DFT results

compound & space group & system & theory & remark & result & observed \\
\hline
trigonal NiTa$_8$C$_4$S$_8$ & P$\bar{3}$m1 & - & DFT-r2SCAN & - & shear modulus μ 58 GPa; Young's modulus of elasticity 148 GPa & - \\
orthorhombic potassium lutetium double molybdate & Pbcn & - & DFT-r2SCAN & - & distance to the convex hull 0.0 meV atom⁻¹; cohesive energy 5.88 eV/atom; volumetric mass density 4.86 g cm⁻³ & - \\
Ac3Mg2TaO9 & P-3m1 & - & DFT-r2SCAN & - & hole eff. mass (ab plane) 1.6 mₑ; hole effective mass along c 11 mₑ & - \\
TiW3N6 & P63/mcm & - & DFT-r2SCAN & - & volumetric mass density 10.24 g cm⁻³; cohesive energy 6.46 eV/atom; DOS at E$_F$ 0.14 per eV per atom & - \\
triclinic Y$_3$TaO$_7$ & P$\bar{1}$ & - & DFT-r2SCAN & - & mean atomic volume 13.3 Å³ per atom & Y3TaO7 (C2221): volume = 13.17 Å³/atom (diffraction) \\
tetragonal Cs$_2$MgCdAs$_2$ & P$\bar{4}$m2 & - & BEEF-vdW & without LO-TO splitting & top zone-centre optical mode 241 1/cm & - \\
rhombohedral ordered Mg$_{0.5}$Hg$_{0.5}$Se & R3m & - & r²SCAN+rVV10 & - & shear modulus μ 14.5 GPa; Young's modulus of elasticity 39.7 GPa; transverse contraction ratio 0.37; volumetric mass density 5.79 g cm⁻³; inverse volume compressibility 51.4 GPa; A$_U$ 1.4 & - \\
tetragonal HgSnAs$_2$ & I$\bar{4}$2d & - & r²SCAN+rVV10 & - & solar energy absorption of an opaque layer 58 %; visible light transmittance of a 10 nm film 38 %; spectral width of the indefinite-permittivity range 0.00 eV; mean imaginary dielectric constant ε₂ due to interband transitions at wavelengths of 800 to 2500 nm 10 & - \\
CN2OS2 & P212121 & - & rVV10 & - & G$_{VRH}$ 5.42 GPa; Young's modulus E in the Hill approximation 14.31 GPa; Poisson's ratio (Hill) 0.321 & - \\
β-lithium orthotantalate & C2/c & missing O atom, at (0.2, 0.12, 0.37), Wyckoff 8f & r²SCAN with HSE06 band edges & further charges may be stable & 300 K emission peak width (FWHM) for capture of a VBM hole by the +1 charge state 0.78 eV & - \\
AuInTe2 & I-42m & - & HSE06 + SOC & - & intrinsic a-axis thermopower at 900 K -400 μV K⁻¹; intrinsic S$_{cc}$(900 K) -595 μV K⁻¹ & - \\
CsHgBrICl & P21/m & - & DFT-HSE06 & - & calculated energy band gap 3.32 eV & - \\
orthorhombic BaAuScSe$_3$ & Cmcm & - & r²SCAN+rVV10 shifted to the HSE06 gap & - & calculated onset–gap separation (E$_{onset}$ − E$_{gap}$) 0.17 eV; direct absorption edge (α = 10 μm⁻¹) 2.71 eV; α$_{dir}$(589 nm) 1.8 per μm; ideal PCE at 0.5 μm absorber thickness (direct transitions only) 21.8 % & - \\
monoclinic Mo$_4$Rh$_2$Ir$_3$ & C2/m & - & DFT-r2SCAN & - & formation energy per atom -0.23 eV/atom & - \\
rhombohedral CdPbSSe & R3m & - & r²SCANh & - & calculated E$_g$ (direct) 2.059 eV & - \\
Im-3m W(100) on P-1 HfZrO4(001) [baddeleyite (001)] & - & - & r²SCAN+rVV10 & - & minimum atom–atom distance between film and substrate 1.90 Å; interfacial dipole energy -0.256 eV & - \\
Mg2Cd3Se5 & R-3m & - & TASK & - & calculated E$_g$ (direct) 1.935 eV & - \\
FeGa7(BAs4O16)(AsO4)5 & C2 & neutral O vacancy, O-rich & r²SCAN+U & - & E$_f$ 2.39 eV & - \\
monoclinic Zn$_2$Al$_2$S$_5$ & P2$_1$ & - & GW (G0W0 from HSE06) & - & calculated energy band gap 5.06 eV & - \\
tetragonal Y$_4$CAsS$_2$ & I4/mmm & - & DFT-r2SCAN & - & DOS(E$_F$) 0.20 per eV per atom & - \\
(0001)-oriented hexagonal TiRe$_4$N$_3$ surface & P6$_3$/mmc & - & DFT-r2SCAN & - & surface energy 1.43 J/m^2 & - \\
(100)-oriented tetragonal NiPdGe surface & P4/nmm & outermost layer a half-occupied layer of NiPdGe, subsurface NiPdGe & DFT-r2SCAN & - & work function φ 4.63 eV & - \\
trigonal CsNaOs$_2$O$_8$ & P$\bar{3}$m1 & - & DFT-r2SCAN & - & mean atomic volume 21.2 Å³ per atom & - \\
hexagonal BaMgAu & P$\bar{6}$2m & - & DFT-r2SCAN & - & formation energy per atom -0.57 eV/atom & - \\
orthorhombic vanadium monoboride (111) on top of orthorhombic AlInN$_2$(110) [wurtzite (10-10)] & - & - & r²SCAN+rVV10 with HSE06 band edges & this method failed a lab check: a barrier's change between two metals on one substrate & φ$_{Bn}$ 0.10 eV; φ$_{Bp}$ 2.41 eV & - \\
hexagonal MnAl$_5$ & P$\bar{6}$2m & - & DFT-r2SCAN & - & volumetric mass density 3.53 g cm⁻³; energy relative to the most stable decomposition products 62 meV atom⁻¹; cohesive energy 3.62 eV/atom; DOS at E$_F$ 0.41 per eV per atom & - \\
rhombohedral NaSr$_3$PtO$_6$ & R$\bar{3}$c & - & DFT-r2SCAN & - & magnitude of the Pt spin magnetic moment with spin-orbit coupling 0.23 Bohr magnetons; net spin magnetisation including spin-orbit coupling 0.70 μB per formula unit & - \\
hexagonal LiCaGa$_4$ & P$\bar{6}$m2 & - & DFT-r2SCAN & - & nearest-neighbour Ga–Ga distance 2.55 Å; distance between the nearest lithium and gallium atoms 2.83 Å; distance between the nearest calcium and gallium atoms 3.02 Å & - \\
ZnTe & F-43m & +1.2% uniaxial strain along [110] & DFT-r2SCAN & - & mean atomic volume 28.7 Å³ per atom & unstrained ZnTe (F-43m): volume = 28.22 Å³/atom (diffraction) \\
cubic WAl$_{12}$ & Im$\bar{3}$ & Na-for-Al substitution, 1 out of 24 & DFT-HSE06 & - & substitution energy E$_{sub}$ 1.87 eV & - \\
orthorhombic Y$_3$Rh$_2$Sn$_3$ & Cmcm & - & DFT-r2SCAN & - & density of states at the Fermi level with spin-orbit coupling 0.53 per eV per atom & - \\
tetragonal CaPt$_2$AlGe & P4/nmm & - & DFT-r2SCAN & - & zz component of the Ca electric-field-gradient tensor in its principal axis system 0.98 ×10²¹ V/m²; Ca quadrupolar asymmetry parameter η$_Q$ 0.00; abs(C$_Q$) for Ca 0.967 MHz; highest NQR transition frequency for Ca 0.207 MHz; zz component of the Al electric-field-gradient tensor in its principal axis system -0.81 ×10²¹ V/m²; Al quadrupolar asymmetry parameter η$_Q$ 0.00 & - \\